DFT results

Calculations on AgTa(PO4)2 [C2/m] with r2SCAN yield a band gap pressure coefficient of -202 meV/GPa, a theoretical dE_g/d ln V of 2.32 eV, a theoretical V(∂Eg^dir/∂V) of 1.96 eV and a bulk modulus −V(∂P/∂V) of 11.5 GPa. Calculations on hafnium pentatelluride [No. 8] with r2SCAN+rVV10 yield a band gap pressure coefficient of -115 meV/GPa, a theoretical dE_g/d ln V of 2.30 eV, a theoretical V(∂Eg^dir/∂V) of -0.05 eV and a bulk modulus −V(∂P/∂V) of 20.0 GPa. With r2SCAN+rVV10, we obtain for C₁₂H₁₆K₂N₁₂O₁₆Zn [No. 12] a band gap pressure coefficient of -45.0 meV/GPa, a theoretical dE_g/d ln V of 1.23 eV, a theoretical V(∂Eg^dir/∂V) of 0.81 eV and a bulk modulus −V(∂P/∂V) of 27.3 GPa. With r2SCAN, we obtain for KV₅S₈ [No. 8] a band gap pressure coefficient of 0.0 meV/GPa, a theoretical dE_g/d ln V of 0.00 eV, a theoretical V(∂Eg^dir/∂V) of 0.10 eV, a logarithmic derivative of the magnetic moment with respect to volume of 0.45 and a bulk modulus −V(∂P/∂V) of 63.5 GPa. With r2SCAN+rVV10, we obtain for C₁₇H₁₂BrNO [No. 2] a band gap pressure coefficient of -114 meV/GPa, a theoretical dE_g/d ln V of 1.38 eV, a theoretical V(∂Eg^dir/∂V) of 1.35 eV and a bulk modulus −V(∂P/∂V) of 12.1 GPa. Calculations on Na₃AlTe₃ [No. 14] with r2SCAN+rVV10 yield a band gap pressure coefficient of -31.1 meV/GPa, a theoretical dE_g/d ln V of 0.60 eV, a theoretical V(∂Eg^dir/∂V) of 0.16 eV and a bulk modulus −V(∂P/∂V) of 19.2 GPa. With r2SCAN, we obtain for Sr2AuO2F [R-3m] a band gap pressure coefficient of -42.1 meV/GPa, a theoretical dE_g/d ln V of 2.24 eV, a theoretical V(∂Eg^dir/∂V) of 2.06 eV and a bulk modulus −V(∂P/∂V) of 53.3 GPa. Experimentally, Sr2MnO4 (layered perovskite, I4/mmm) has a bulk modulus of 129 GPa (quoted from earlier high-pressure experiment). Calculations on Sr₂MnO₄ [No. 14] with r2SCAN+U yield a band gap pressure coefficient of 9.5 meV/GPa, a theoretical dE_g/d ln V of -0.75 eV, a theoretical V(∂Eg^dir/∂V) of -0.93 eV, a logarithmic derivative of the magnetic moment with respect to volume of 0.16 and a bulk modulus −V(∂P/∂V) of 78.9 GPa. Calculations on Au₂GeS₃ [No. 36] with r2SCAN+rVV10 yield a band gap pressure coefficient of -188 meV/GPa, a theoretical dE_g/d ln V of 3.87 eV, a theoretical V(∂Eg^dir/∂V) of 1.44 eV and a bulk modulus −V(∂P/∂V) of 20.5 GPa. Calculations on YCrF₆ [No. 225] with r2SCAN+U yield a band gap pressure coefficient of 26.2 meV/GPa, a theoretical dE_g/d ln V of -2.51 eV, a theoretical V(∂Eg^dir/∂V) of -2.64 eV, a logarithmic derivative of the magnetic moment with respect to volume of 0.06 and a bulk modulus −V(∂P/∂V) of 95.8 GPa. Calculations on potassium oxopentachlororhenate(V) [No. 62] with r2SCAN+rVV10 yield a band gap pressure coefficient of -48.8 meV/GPa, a theoretical dE_g/d ln V of 0.95 eV, a theoretical V(∂Eg^dir/∂V) of 0.95 eV and a bulk modulus −V(∂P/∂V) of 19.4 GPa. Calculations on cesium magnesium chloride [No. 194] with r2SCAN+rVV10 yield a band gap pressure coefficient of 194 meV/GPa, a theoretical dE_g/d ln V of -3.89 eV, a theoretical V(∂Eg^dir/∂V) of -3.89 eV and a bulk modulus −V(∂P/∂V) of 20.0 GPa.